Calculated properties

With r2SCAN meta-GGA, we obtain for TiMoAs₂ (Pmc2₁, #26) (under uniaxial strain of +1% in the [001] direction) a V/N of 16.8 Å^3/atom.

With DFT (PBEsol), we obtain for Sn5SeTe4 (R-3m) a V/N of 30.1 Å^3/atom.

Calculations on SnSb₃ (R3̄m, #166) with SevenNet-l3i5 (machine-learned potential) yield a V/N of 31.7 Å^3/atom.

With r2SCAN meta-GGA, we obtain for FeRhIr3 (P-1) a V/N of 13.8 Å^3/atom.

When Na5AuSe12 (P21) is measured, the volume is 26.40 Å³/atom (diffraction). With r2SCAN+rVV10, we obtain for Na₅AuSe₁₂ (P2₁, #4) a V/N of 26.0 Å^3/atom.

Calculations on NaNiF₅ (P2₁2₁2₁, #19) with r2SCAN meta-GGA yield a V/N of 11.5 Å^3/atom.

Calculations on ZnPdBr6 (C2/m) with r2SCAN+rVV10 yield a V/N of 30.8 Å^3/atom.

With BEEF-vdW, we obtain for Ta2PtPd (Cmmm) (+1.5% biaxial strain in the (001) plane) a V/N of 16.9 Å^3/atom.